crystal; symmetry; case; functional; remark; result; expt.
C11H13ClN2O2; P21; N-site vacancy (VN), crystallographic site 2a located at 0.15, 0.18, 0.61; r2SCAN+rVV10 with HSE06 band edges; further charges may be stable; "ZPL (h⁺ capture at q = -1) 3.10 eV; reorganization energy for hole capture by the q = -1 defect 0.72 eV; luminescence band maximum for radiative capture of a hole by the defect with charge -1 2.37 eV; 300 K emission peak width (FWHM) for capture of a VBM hole by the -1 charge state 0.67 eV"; -
FeMnPt3Ni; P4mm; under an applied pressure of 6 GPa; PBEsol+DMFT; not the ground state; "largest persistent d-electron local moment in the paramagnet 3.483 Bohr magnetons; largest unscreened (instantaneous) d-shell local moment 3.668 Bohr magnetons"; -
ZnS(10-10) [P63mc] [4H polytype] on an Ag2ZnSnS4(110) [I-42m] substrate; -; -; r2SCAN+rVV10 with HSE06 band edges; -; "barrier height for holes going from ZnS to Ag2ZnSnS4 -0.50 eV; barrier height for electrons going from Ag2ZnSnS4 to ZnS 1.61 eV"; -
Sr2Rh3Sn; R-3m; -; r²SCAN; -; "number of electrons in occupied 4d states per Rh atom 8.7; DOS-weighted average of E − E_F over occupied Rh 4d states -1.82 eV; number of electrons in occupied 5s states per Sn atom 1.4; DOS-weighted average of E − E_F over occupied Sn 5s states -8.06 eV; number of electrons in occupied 5p states per Sn atom 3.0; DOS-weighted average of E − E_F over occupied Sn 5p states -3.01 eV"; -
AgInTe2; Pna21; -; r2SCAN+rVV10 shifted to the HSE06 gap; -; "index of refraction for a-polarized light (589 nm) 3.33; refractive index n_b at 589 nm 3.34; refractive index at 589 nm for light polarized along c 3.30"; AgInTe2 (chalcopyrite, I-42d): refractive index 3.4
Ti15FeC16; Im-3m; double counting: fixed, bands: pbesol, kelvin: 600; PBEsol+DMFT at 600 K with a fixed double counting, paramagnetic; -; "DMFT bandgap E_g in the PM phase 0.0 eV; DMFT mass renormalization 1.83; Sommerfeld coefficient γ per formula unit from DMFT 70.7 mJ/(mol K²); largest long-lived local moment along one axis in paramagnetic DMFT 1.23 Bohr magnetons; largest equal-time local moment ⟨m_z²⟩^(1/2) from dynamical mean-field theory (DMFT) 1.98 Bohr magnetons"; -
Y4CoCu3; Pmm2; -; r²SCAN; -; "N_4d(E_F) of Y in states/(eV·Y atom) 0.87; N_3d(E_F) of Co in states/(eV·Co atom) 0.52; N_3d(E_F) of Cu in states/(eV·Cu atom) 0.067"; -
thallous borohydride; F-43m; -; r2SCAN shifted to the HSE06 gap+SOC; -; "direct optical absorption onset E_onset at 10 μm⁻¹ 4.64 eV; absorption coefficient at 589 nm from direct transitions 0.00 per μm; ideal solar conversion efficiency of a 0.5 micron thick PV cell without phonon-assisted absorption 0.0 %"; -
FrSnSe2S; P-1; -; r2SCAN+rVV10; -; "distance to the convex hull 0.0 meV per atom; calculated density 5.39 g/cm^3; SOC-corrected formation energy -0.822 eV atom⁻¹"; -
RaEuHfSnO6; F-43m; -; r²SCAN; -; "valence band effective density of states N_v at 300 K 3.6e+21 cm⁻³; valence-band separation E_v1 − E_v2 within the VBM spin channel 0.00 eV"; -
RuNiPt5Al; Pmm2; -; LDA; -; DOS within ~0.2 eV of E_F 1.338 states/eV per atom; -
RbAg3ZrSe4; P-43m; -; HSE; -; "calculated direct band gap 2.85 eV; calculated E_g^SOC 2.09 eV"; -
ScPd7P2; I4/mmm; -; r²SCAN; -; "reflectivity at 450 nm 53 %; reflectivity at 550 nm 56 %; reflectivity at 633 nm 59 %; reflectivity at 650 nm 58 %"; -
L12 trinickel aluminide; -; -0.8% biaxial strain parallel to (001); optB86b-vdW+SOC; -; net magnetization 0.2 Bohr magnetons per atom; unstrained Ni3Al (Pm-3m): net moment 0.0563 μB/atom (at a low temperature)
Tl3Mg2MnCl9; P-3m1; -; HSE; -; calculated E_g 4.9 eV; -
Ag2PbBr4; C2/m; (110) surface, 12.7 Å film; HSE; -; surface ionization potential 6.9 eV; -
BaPo(BO3)2; R-3; -; r²SCAN; -; "unsigned quadrupole coupling constant (QCC) of B 2.59 MHz; highest B NQR frequency 1.30 MHz; V_zz(Po) 7.08 ×10²¹ V/m²; asymmetry parameter of the electric field gradient at Po 0.00; V_zz(O) -6.87 ×10²¹ V/m²; asymmetry parameter of the electric field gradient at O 0.94"; -
LiHfS2; Fd-3m; -; r²SCAN; -; "energy width ΔE of the transparent range above the lowest plasmon resonance 1.25 eV; width of the energy window where the principal components of Re ε differ in sign 0.00 eV; chroma in the L*a*b* color space 28; CIE L* 32; redness (a*) 14; yellowness (b*) -24"; -
HfCoAl2; Cmcm; -; r²SCAN; -; "unsigned quadrupole coupling constant (QCC) of Co 29.7 MHz; highest Co NQR frequency 6.25 MHz; V_zz(Al) 1.83 ×10²¹ V/m²; asymmetry parameter of the electric field gradient at Al 0.11; unsigned quadrupole coupling constant (QCC) of Al 6.48 MHz; highest Al NQR frequency 1.94 MHz"; -
Ba3Ga4O9; P-1; -; r²SCAN; -; "strongest infrared line wavenumber 624 cm⁻¹; IR intensity of the most intense mode 825 km/mol; total intensity of the IR-active modes 8665 km/mol; highest polar longitudinal optical phonon frequency 760 cm⁻¹"; -
V(C4O4)(OH)·3H2O; P-1; -; r2SCAN+U+rVV10; -; "hole eff. mass (10° from [10−1]) 2.4 m₀; hole eff. mass (12° from [111]) 7.3 m₀; hole eff. mass (18° from [1−10]) 35 m₀"; -
zinc aluminate spinel; -; -; r2SCAN+D3; -; maximum phonon frequency at Γ with the non-analytical term correction 838 cm⁻¹; -
film of Ti3AlC2(0001) [P63/mmc] on BaAl2O4(0001) [P6322]; -; -; r2SCAN+rVV10; -; "minimum interfacial distance 2.30 Å; interfacial dipole shift 2.50 eV"; -
LaBiSe; I4/mmm; -; r2SCAN+rVV10; -; total DOS at the Fermi energy calculated with SOC 0.13 per eV per atom; -
RbNa2BO3; Pmmn; B vacancy, in the growth that favours it most; r2SCAN with HSE06 band edges; further charges may be stable; "energy of formation for net charge +1 with the electron chemical potential at the VBM 0.27 eV; energy of formation for net charge 0 with the electron chemical potential at the VBM 1.81 eV; energy of formation for net charge -2 with the electron chemical potential at the VBM 6.96 eV; energy of formation for net charge -3 with the electron chemical potential at the VBM 11.62 eV"; -
Ga2SiTe5; Imm2; -; r2SCAN+rVV10; -; "calculated density 5.35 g/cm^3; energy above the lowest-energy combination of other phases 29 meV per atom; E_coh 3.17 eV atom⁻¹"; -
Ra2AcUO6; Fm-3m; -; r2SCAN+U; -; "nearest-neighbour U–O distance 2.15 Å; nearest-neighbour Ac–O distance 2.44 Å; nearest-neighbour Ra–O distance 3.25 Å"; -
CeAg3Bi2; P-3m1; -; r²SCAN; -; formation enthalpy -0.2 eV atom⁻¹; -
TiO2(112) [I41/amd] on a SrTiO3(100) [Pm-3m] substrate; -; -; HSE; this method missed its lab check; "barrier height for holes going from TiO2 to SrTiO3 -0.36 eV; barrier height for electrons going from SrTiO3 to TiO2 -0.10 eV"; the interface of SrTiO3 with TiO2 (anatase): valence band offset 0.2 eV (TiO2's edge is the higher)
cobalt digermanide; Pnnm; -; r²SCAN; -; "elastic stiffness constant C11 150 GPa; elastic stiffness constant C12 92.4 GPa; elastic stiffness constant C13 90.4 GPa; elastic stiffness constant C22 269 GPa; elastic stiffness constant C23 56.2 GPa; elastic stiffness constant C33 130 GPa"; -
Mn2FeAl; Imm2; -; r²SCAN; -; "calculated density 6.17 g/cm^3; energy above the lowest-energy combination of other phases 26 meV per atom; E_coh 3.84 eV atom⁻¹; DOS at the Fermi level 0.42 per eV per atom"; -
Zr3Co2Ga4; C2/m; (110) surface, 14.9 Å thick layer; r2SCAN+rVV10; -; workfunction 4.1 eV; -